First-principles data

r²SCAN with spin–orbit coupling predicts that tetragonal CrFe<sub>2</sub>Pt in I-4m2 has a MAE density of -1.04 MJ/m³, a MCA energy of -0.11 meV per magnetic atom and a spin-only magnetisation of 0.60 T.
MN12-SX gives cubic NiAg<sub>7</sub> in Fm-3m an electronic DOS in a window of about ±0.2 eV centered on the Fermi energy of 0.212 states/eV per atom.
r²SCAN+rVV10 shifted to the HSE06 gap predicts that orthorhombic CsHoBeS<sub>3</sub> in Cmcm has a static refractive index n(0) of 2.12, a high-frequency dielectric constant of 4.51, a RI at 589 nm of 2.20, an optical anisotropy Δn in the long-wavelength limit of 0.087, a Δn at 589 nm of 0.107 and an Abbe value of 20.
r²SCAN+rVV10 predicts that the (11-26) surface of rhombohedral AsF<sub>5</sub> (arsenic pentafluoride) in R32 has a γ<sub>surf</sub> of 0.10 J/m^2.
r2SCAN gives a random alloy of Hf0.375Zr0.625SiO4 in I41/amd a formation energy from the elements of -3.43 eV per atom.
r²SCAN+rVV10 predicts that monoclinic ordered Mg<sub>0.5</sub>Cd<sub>0.5</sub>Se in Cm (temp. 300 K) has a frequency at 50% cumulative lattice thermal conductivity of 29 cm⁻¹ and a frequency at 90% cumulative lattice thermal conductivity of 81 cm⁻¹.
HSE06 gives Ba2ZnBi2 in Ibam (-2.4% uniaxial strain along [010]) an average volume per atom of 37.4 Å3/atom. In the lab, unstrained Ba2ZnBi2 (Ibam) shows a volume of 36.96 Å³/atom (200 K, diffraction).
r2SCAN predicts that monoclinic Sr<sub>2</sub>Al<sub>2</sub>SiO<sub>7</sub> in P2<sub>1</sub> has an effective mass of holes at 5° to the a-axis of 4.0 m0, a b-axis hole mass m<sub>h</sub>,b of 5.6 m0 and a hole mass 5° off the ab-plane normal of 48 m0.
r²SCAN+U gives triclinic Mn<sub>5</sub>Ti(PO<sub>4</sub>)<sub>6</sub> in P1 an effective electron mass at 4° to the [110] direction of 0.85 m0, an effective electron mass at 4° to the [1−10] direction of 0.91 m0 and an electron m* at 3° relative to the a–b plane normal of 28 m0.
r2SCAN predicts that Ti4Ga3 in P6/mmm has an average net Bader charge per Ti atom of 0.71 e and an average net Bader charge per Ga atom of -0.94 e.
r²SCAN+rVV10 gives MgBiSb2 in P21/m an average volume per atom of 28.2 Å3/atom.
r²SCAN+rVV10 shifted to the HSE06 gap predicts that monoclinic CsThTe<sub>2</sub>Br in P2<sub>1</sub>/m has a computed E<sub>onset</sub> − E<sub>g</sub> of 0.21 eV, an optical absorption edge at 10 μm⁻¹ (direct transitions only) of 2.78 eV, a linear absorption coefficient (direct transitions, 589 nm) of 0.00 per μm and a η<sub>max</sub> of an ideal 0.5 μm thick solar cell (direct transitions only) of 11.6 %.
HSE06 predicts that O<sub>i</sub> in orthorhombic Mg<sub>2</sub>SiO<sub>4</sub> (magnesium orthosilicate) in Cmc2<sub>1</sub> has a trap level E<sub>t</sub> − E<sub>v</sub> (0/2+) of 1.10 eV, a trap depth E<sub>c</sub> − E<sub>t</sub> (0/2+) of 5.64 eV, a trap level E<sub>t</sub> − E<sub>v</sub> (1-/0) of 2.53 eV, a trap depth E<sub>c</sub> − E<sub>t</sub> (1-/0) of 4.22 eV, a trap level E<sub>t</sub> − E<sub>v</sub> (2-/1-) of 3.72 eV and a trap depth E<sub>c</sub> − E<sub>t</sub> (2-/1-) of 3.03 eV.
r²SCAN, of the electrons alone, at long wavelengths gives monoclinic CaAlB<sub>3</sub>O<sub>7</sub> in Pc a Δn of 0.011 and an index of refraction of 1.719. When CaAlB3O7 (johachidolite, Cmme) is measured, the refractive index is 1.717 (at 589 nm, single value).
r2SCAN gives orthorhombic Sc<sub>3</sub>HfN<sub>4</sub> in Cmmm (-3% uniaxial deformation along [001]) an electronic DOS in a window of about ±0.2 eV centered on the Fermi energy of 0.136 states/eV per atom, an E(ε) − E(0) of 14.77 meV atom⁻¹ and a uniaxial tensile stress (negative in compression) of -13.93 GPa.
r²SCAN+rVV10 with HSE06 band edges gives V<sub>C</sub> in monoclinic C<sub>9</sub>H<sub>5</sub>N<sub>3</sub> in P2<sub>1</sub>/c (defect on 4e at 0.17, 0.23, 0.48, at the chemical potentials of the phases the host would decompose to) a formation energy with the Fermi level at midgap of 0.14 eV.